First-principles data

| Crystal | Space group | Case | measured | Functional | Remark | Result |
|---|---|---|---|---|---|---|
| zinc blende AlP | F4̄3m | +1% (001) biaxial strain | unstrained AlP (cubic, F-43m): thermal conductivity 92 W/(m K); unstrained AlP (zincblende, F-43m): thermal conductivity 0.9 W/(cm K) | PET-OMat-S (machine-learned potential) | - | mean lattice thermal conductivity at 300 K 86.67 W/(m K); lattice thermal conductivity across the c axis at 300 K 87.38 W/(m K); lattice thermal conductivity along the c axis at 300 K 85.26 W/(m K); mean lattice thermal conductivity at 300 K with a single isotope of each element 86.67 W/(m K) |
| CaMg₂Sb₂ | P3̄m1 | at 3 GPa | CaMg2Sb2 (P-3m1) at ambient pressure: thermal conductivity 4.55 W/(m K) (polycrystal, 295 K, laser flash) | PET-OMAD-S (machine-learned potential) | - | mean lattice thermal conductivity at 300 K 6.740 W/(m K); lattice thermal conductivity across the c axis at 300 K 6.546 W/(m K); lattice thermal conductivity along the c axis at 300 K 7.129 W/(m K); mean lattice thermal conductivity at 300 K with a single isotope of each element 6.829 W/(m K) |
| rock-salt SrTe | Fm-3m | - | - | PET-OMat-S (machine-learned potential) | - | mean lattice thermal conductivity at 300 K 7.892 W/(m K); mean lattice thermal conductivity at 300 K with a single isotope of each element 8.135 W/(m K) |
| wurtzite ZnSe | - | - | ZnSe (F-43m): thermal conductivity 19 W/(m K) (300 K), thermal conductivity 18 W/(m K) (300 K, CVD material); ZnSe (sphalerite, F-43m): thermal conductivity 19 W/(m K) | PET-OMat-S (machine-learned potential) | - | mean lattice thermal conductivity at 300 K 13.64 W/(m K); lattice thermal conductivity across the c axis at 300 K 13.43 W/(m K); lattice thermal conductivity along the c axis at 300 K 14.06 W/(m K); mean lattice thermal conductivity at 300 K with a single isotope of each element 14.31 W/(m K) |
| NaCl | - | at 2 GPa | NaCl (Fm-3m) at ambient pressure: thermal conductivity 7.1 W/(m K) (at 0 or 20 °C) | PET-OMat-S (machine-learned potential) | doubtful | mean lattice thermal conductivity at 300 K 6.498 W/(m K); mean lattice thermal conductivity at 300 K with a single isotope of each element 6.609 W/(m K) |
| fluorite CdF₂ | - | - | thermal conductivity 4.4 W/(m K) (300 K, steady-state longitudinal heat flow) | PET-MAD-S 1.6 (machine-learned potential) | - | mean lattice thermal conductivity at 300 K 4.637 W/(m K); mean lattice thermal conductivity at 300 K with a single isotope of each element 4.652 W/(m K) |
| GaB3P4 | P-43m | - | - | PET-MAD-S 1.6 (machine-learned potential) | - | mean lattice thermal conductivity at 300 K 106.2 W/(m K); mean lattice thermal conductivity at 300 K with a single isotope of each element 116.8 W/(m K) |
| ε-FeSi | - | at 4.5 GPa | FeSi (P213) at ambient pressure: thermal conductivity 10 W/(m K) (298 K) | PET-OMAD-S (machine-learned potential) | - | mean lattice thermal conductivity at 300 K 17.57 W/(m K); mean lattice thermal conductivity at 300 K with a single isotope of each element 17.82 W/(m K) |
| LaSCl | P4/nmm | - | - | PET-OMat-S+D3(BJ) (machine-learned potential) | - | mean lattice thermal conductivity at 300 K 3.258 W/(m K); lattice thermal conductivity across the c axis at 300 K 3.576 W/(m K); lattice thermal conductivity along the c axis at 300 K 2.622 W/(m K); mean lattice thermal conductivity at 300 K with a single isotope of each element 3.280 W/(m K) |
| Cs₂PtC₂ | P3̄m1 | - | - | PET-OMAD-S (machine-learned potential) | - | mean lattice thermal conductivity at 300 K 4.266 W/(m K); lattice thermal conductivity across the c axis at 300 K 0.895 W/(m K); lattice thermal conductivity along the c axis at 300 K 11.01 W/(m K); mean lattice thermal conductivity at 300 K with a single isotope of each element 4.308 W/(m K) |
| LaScO₃ | P6̄m2 | at 1.5 GPa | - | PET-OMAD-S (machine-learned potential) | - | mean lattice thermal conductivity at 300 K 10.18 W/(m K); lattice thermal conductivity across the c axis at 300 K 7.210 W/(m K); lattice thermal conductivity along the c axis at 300 K 16.12 W/(m K); mean lattice thermal conductivity at 300 K with a single isotope of each element 10.19 W/(m K) |
| calcite LuBO₃ | R3̄c | - | - | PET-OMat-S (machine-learned potential) | - | mean lattice thermal conductivity at 300 K 8.200 W/(m K); lattice thermal conductivity across the c axis at 300 K 7.838 W/(m K); lattice thermal conductivity along the c axis at 300 K 8.925 W/(m K); mean lattice thermal conductivity at 300 K with a single isotope of each element 8.311 W/(m K) |
| tetragonal PbTiO3 | P4mm | at 8 GPa | PbTiO3 (P4mm) at ambient pressure: thermal conductivity 2 W/(m K) (single crystal) | PET-MAD-S 1.6 (machine-learned potential) | - | mean lattice thermal conductivity at 300 K 4.775 W/(m K); lattice thermal conductivity across the c axis at 300 K 5.402 W/(m K); lattice thermal conductivity along the c axis at 300 K 3.520 W/(m K); mean lattice thermal conductivity at 300 K with a single isotope of each element 4.790 W/(m K) |
| InAl₂As₂Sb | I4̄m2 | - | - | PET-OMAD-S+D3(BJ) (machine-learned potential) | doubtful | mean lattice thermal conductivity at 300 K 16.50 W/(m K); lattice thermal conductivity across the c axis at 300 K 18.26 W/(m K); lattice thermal conductivity along the c axis at 300 K 12.96 W/(m K); mean lattice thermal conductivity at 300 K with a single isotope of each element 16.58 W/(m K) |
| cubic CaF₂ | - | - | thermal conductivity 9.71 W/(m K) (fluorite) | PET-OMat-S (machine-learned potential) | - | mean lattice thermal conductivity at 300 K 6.930 W/(m K); mean lattice thermal conductivity at 300 K with a single isotope of each element 6.955 W/(m K) |
| LaYO₃ | P3m1 | at 6 GPa | - | PET-MAD-S 1.6 (machine-learned potential) | - | mean lattice thermal conductivity at 300 K 5.892 W/(m K); lattice thermal conductivity across the c axis at 300 K 5.932 W/(m K); lattice thermal conductivity along the c axis at 300 K 5.812 W/(m K); mean lattice thermal conductivity at 300 K with a single isotope of each element 5.894 W/(m K) |